Computed values

Sr2InN2 (Cmce) / DFT (r2SCAN) / field gradient Vzz (In): 20.1 ×10²¹ V/m² / field gradient's asymmetry (In): 0.95 / quadrupole coupling size (In): 376 MHz / highest NQR line (In): 57.8 MHz
La4CoPd3 (Pmm2) / DFT (r2SCAN) / field gradient Vzz (Co): 4.39 ×10²¹ V/m² / field gradient's asymmetry (Co): 0.46 / quadrupole coupling size (Co): 44.6 MHz / highest NQR line (Co): 9.34 MHz
TaP (tantalum phosphide) (P-6m2) / DFT (r2SCAN) / field gradient Vzz (Ta): -4.90 ×10²¹ V/m² / field gradient's asymmetry (Ta): 0.00 / quadrupole coupling size (Ta): 376 MHz / highest NQR line (Ta): 80.6 MHz / field gradient Vzz (P): -0.23 ×10²¹ V/m² / field gradient's asymmetry (P): 0.00 [measured: TaP (I41md): field gradient asymmetry = 0.423 (for Ta, at 4.2 K, by nuclear quadrupole resonance, on a powder)]
CrNi2Zn (P4/mmm) / DFT (r2SCAN) / field gradient Vzz (Cr): -0.77 ×10²¹ V/m² / field gradient's asymmetry (Cr): 0.00 / quadrupole coupling size (Cr): 2.81 MHz / highest NQR line (Cr): 1.40 MHz / field gradient Vzz (Ni): 0.93 ×10²¹ V/m² / field gradient's asymmetry (Ni): 0.00